First-principles data

Q: What does r2SCAN give for Ca<sub>3</sub>GeN<sub>3</sub> in R-3?
A: The square root of the c-axis mean-square displacement (MSD) of Ca at 298 K is 0.083 Å, the r.m.s. amplitude of thermal vibration of Ca transverse to the c-axis at T = 298 K is 0.079 Å, the square root of the c-axis mean-square displacement (MSD) of Ge at 298 K is 0.066 Å, the r.m.s. amplitude of thermal vibration of Ge transverse to the c-axis at T = 298 K is 0.064 Å, the square root of the c-axis mean-square displacement (MSD) of N at 298 K is 0.093 Å and the r.m.s. amplitude of thermal vibration of N transverse to the c-axis at T = 298 K is 0.078 Å.

Q: What does r²SCAN+rVV10 give for Cmcm ScGe2(010) on P63/m Si3N4(10-10)?
A: The shortest nearest-neighbour distance across the interface is 2.10 Å and the interface dipole (ID) is -2.14 eV.

Q: What does r²SCAN+SOC give for Sn2O(CN2) in Pccn?
A: The undoped electrical conductivity over relaxation time at 900 K is 0.00032 ×10¹⁸ per Ω m s.

Q: What does r²SCAN+rVV10 give for P63/mmc Pt2Si3(0001) on P21/c La2SiO5(100)?
A: The shortest nearest-neighbour distance across the interface is 1.73 Å and the interface dipole (ID) is 2.36 eV.

Q: What does r2SCAN give for Hf<sub>3</sub>RhCu<sub>2</sub>Al<sub>3</sub> intermetallic in P-62m?
A: The N(E<sub>F</sub>) with SOC is 0.58 per eV per atom and the cohesive energy E<sub>c</sub> including the spin-orbit interaction is 5.27 eV/atom.

Task: estimate the r²SCAN+SOC result for the neutral Au self-interstitial in Au<sub>3</sub>In intermetallic in Pm-3m (supercell size: 32 atoms, chemical potential limit: Au-rich) (remark: doubtful).
Answer: defect formation enthalpy ΔH<sub>f</sub> 1.60 eV

Q: What does r2SCAN give for V<sub>5</sub>CoRu<sub>6</sub> intermetallic in Cmmm?
A: The formation energy is -0.26 eV/atom.

Q: What does r2SCAN give for ScHf<sub>3</sub>N<sub>4</sub> (scandium hafnium nitride) in Cmmm?
A: The bulk elastic modulus is 264 GPa.

Task: estimate the r2SCAN result for InBS2 in R-3m.
Answer: formation energy -0.47 eV/atom

Task: estimate the r²SCAN+rVV10 result for the (011) surface of CsSmMnSe3 in Cmcm (ending in Mn over Se).
Answer: surface relaxation Δz of the outer Mn atoms (relative to the slab center, outward positive) -0.17 Å

Q: What does r2SCAN give for Fe<sub>6</sub>GaAl<sub>5</sub> intermetallic in Cmmm?
A: The G-modulus is 80 GPa and the Young's modulus (Y) is 202 GPa.

Task: estimate the HSE06 result for Er2Si2O7 in C2/m.
Answer: ε<sub>∞</sub> 2.96, index of refraction 1.72, birefringence Δn 0.056, optical reflectivity at photon energies below E<sub>g</sub> 0.070 and electronic contribution to the polarizability 13.2 Å³ per formula unit

Task: estimate the MACE-MPA-0 (machine-learned potential) result for Zr<sub>2</sub>IrCo intermetallic in R-3m.
Answer: formation energy -0.56 eV/atom

Task: estimate the r2SCAN result for Hf<sub>6</sub>NbIr<sub>5</sub> intermetallic in Cmmm.
Answer: optical absorption per unit volume of a small spherical particle in water between 400 and 700 nm 13 μm²/μm³ and optical absorption per unit volume of a small spherical particle in water between 700 and 1350 nm 5.1 μm²/μm³

Q: What does HSE06 give for CsMnCrF<sub>6</sub> (cesium manganese chromium fluoride) in P312?
A: The maximum magnitude of the atomic-sphere moment μ(Mn) is 4.29 Bohr magnetons and the maximum magnitude of the atomic-sphere moment μ(Cr) is 2.45 Bohr magnetons.

Q: What does r2SCAN give for La5Sn3 in I4/mcm?
A: The elastic modulus c<sub>11</sub> is 92.1 GPa, the elastic modulus c<sub>12</sub> is 38.2 GPa, the elastic modulus c<sub>13</sub> is 25.8 GPa, the elastic modulus c<sub>33</sub> is 59.1 GPa, the elastic modulus c<sub>44</sub> is 9.8 GPa and the elastic modulus c<sub>66</sub> is 28.1 GPa.

Task: estimate the r²SCAN with HSE06 band edges result for a missing O atom in La<sub>3</sub>BO<sub>3</sub>N<sub>2</sub> in Pnma (4c site (0.4, 0.25, 0.42), most favorable growth conditions for this defect) (remark: further charges may be stable).
Answer: ΔE<sub>f</sub>(q = +2) with the Fermi energy at the VBM -3.59 eV and ΔE<sub>f</sub>(q = +1) with the Fermi energy at the VBM -1.51 eV

Task: estimate the r2SCAN result for TiCrB<sub>4</sub> (titanium chromium boride) in R-3m.
Answer: G-modulus 249 GPa and Young's modulus (Y) 561 GPa

Q: What does r²SCAN+U give for PdCrF<sub>6</sub> (palladium chromium fluoride) in P-1?
A: The calculated smallest valence-to-conduction band separation at the same k-point is 0.79 eV.

Q: What does r2SCAN give for Ge<sub>4</sub>SiC in P3m1 (at 5 GPa)?
A: The volume per atom is 17.6 Å³/atom.

Q: What does HSE06 give for ordered In<sub>0.25</sub>Ga<sub>0.75</sub>N in Cm?
A: The HSE06 lattice thermal conductivity in the a direction at room temperature from the phonon BTE is 74.63 W/m-K, the phononic thermal conductivity κ<sub>ph</sub> parallel to the crystallographic b axis at room temperature from the BTE at the HSE06 level is 99.20 W/m-K, the κ<sub>L</sub>,c (300 K, BTE, HSE06) is 80.99 W/m-K, the MFP below which phonons contribute 50% of κ<sub>lat</sub> at room temperature (HSE06, BTE) is 345.8 nm, the direction-averaged LTC in the isotopically pure limit at room temperature (phonon BTE at the HSE06 level) is 91.63 W/m-K and the relative weight of the four-phonon channel in the scattering of phonons that carry heat, from HSE06-based Boltzmann transport at room temperature is 4.0 %.
When In0.25Ga0.75N (alloy, P63mc) is measured, the thermal conductivity is 2.8 W/(m K) (film, 608 nm, 295 K, time-domain thermoreflectance).

Q: What does r²SCAN+rVV10 give for P-6m2 NbN(10-10) on Pm-3m NbRh3(100)?
A: The work of separation W<sub>sep</sub> is 3.42 J/m², the shortest nearest-neighbour distance across the interface is 2.03 Å and the V<sub>CPD</sub> is 0.77 eV.

Q: What does r2SCAN give for Ca<sub>2</sub>CuAl<sub>2</sub> intermetallic in Immm?
A: The EFG V<sub>zz</sub> (Ca) is 1.07 ×10²¹ V/m², the (V<sub>xx</sub> − V<sub>yy</sub>)/V<sub>zz</sub> at the Ca site is 0.99, the Ca quadrupolar coupling constant C<sub>Q</sub> (absolute value) is 1.05 MHz, the position of the highest-frequency peak in the calcium NQR spectrum is 0.202 MHz, the EFG V<sub>zz</sub> (Cu) is 2.03 ×10²¹ V/m² and the (V<sub>xx</sub> − V<sub>yy</sub>)/V<sub>zz</sub> at the Cu site is 0.83.

Q: What does r2SCAN give for Sc<sub>6</sub>Mn<sub>2</sub>Zn intermetallic in Immm?
A: The formation energy is -0.07 eV/atom.